DFT (PBE) predicts that magnesium monohydride (Fm3̄m) has a V/N of 12 Å^3/atom.

r2SCAN, from the optical spectrum predicts that S₂SrY (R3̄m) has a plasma frequency of the Drude term of 4.52 eV.

r2SCAN+rVV10 with independent particles and HSE06's gap, where absorption reaches 1 per μm predicts that SbPO4 (P21/m) (remark: by direct transitions alone, 0.36 eV above the indirect gap) has an optical absorption edge taken at α = 1 μm⁻¹ of 5.83 eV.

DFT (PBE) predicts that tungsten trioxide (P4/nmm) has a calculated band gap of 0.6 eV. In experiments on WO3 (monoclinic, P21/c), the band gap is 2.8 eV.

DFT (r2SCAN) gives Sc3Ga3Al2O12 (Ia-3d) a calculated band gap of 4.5 eV.

DFT (PBE) predicts that lithium orthotantalate (Pmn2₁) has a mass density of 4.75 g/cm³ and a formation energy with respect to competing phases of 9 meV/atom.

DFT (r2SCAN) predicts that magnesium metaborate (Ama2) (remark: without LO-TO splitting) has a highest optical phonon frequency at Γ of 1176 1/cm.

an independent-particle absorption spectrum (r2SCAN+rVV10, shifted to HSE06's gap) predicts that Ba₇Cl₃H₇O₂ (R3m) (gap: HSE06, wavelength: 589, thickness: 500) has a calculated blueshift of the optical absorption onset from the electronic band gap of 1.60 eV, a variation of the optical absorption onset with polarisation of 0.73 eV, an absorption coefficient at 589 nm of 0.00 per μm, a theoretical maximum solar cell efficiency for a film 500 nm thick of 3.4 %, a RI at 589 nm of 1.96 and a Δn at 589 nm of 0.041.

PBEsol with the coupling to phonons gives H₂MoTi₂ (I4/mmm) an electronic specific heat coefficient γ of 13.52 mJ/(mol K²).

DFT (PBEsol) gives bcc lithium ((001) in-plane biaxial strain of -0.8%) a V/N of 20 Å^3/atom. When unstrained Li (Im-3m) is measured, the volume is 21.63 Å³/atom (293 K, diffraction).

DFT (r2SCAN) gives K₃O₇ScSi₂ (P6₃/mmc) a static dielectric constant ε_0 of 8.

r2SCAN+rVV10 predicts that CsCl-type barium telluride has a mass density of 5.89 g/cm³ and a crystal binding energy relative to isolated atoms of 4.34 eV/atom. Experimentally, BaTe (Fm-3m) has a density of 5.13 g/cm³ (298 K) and a cohesive energy of 707 kJ/mol, or 3.66 eV per atom (heats of formation).